Calculated properties

RbCuO (I4/mmm); DFT-r2SCAN; average linear thermal expansion coefficient at 300 K 19.5 ×10⁻⁶ K⁻¹; mean linear CTE at 300 K (full QHA) 22.0 ×10⁻⁶ K⁻¹; mean Gruneisen coefficient γ(300 K) 1.06; isochoric temperature derivative of pressure at 300 K 1.8 MPa/K; relative volume increase due to zero-point motion 0.74 % of volume; average atomic volume at 300 K 22.24 A^3/atom; vs experiment: volume = 22.04 Å³/atom (diffraction)
epsilon1-tricopper germanide (Pmmn); DFT-r2SCAN; average linear thermal expansion coefficient at 300 K 18.9 ×10⁻⁶ K⁻¹; mean linear CTE at 300 K (full QHA) 22.0 ×10⁻⁶ K⁻¹; electronic part of the thermal expansion 0.1 ×10⁻⁶ K⁻¹; mean Gruneisen coefficient γ(300 K) 2.47; isochoric temperature derivative of pressure at 300 K 7.9 MPa/K; relative volume increase due to zero-point motion 0.61 % of volume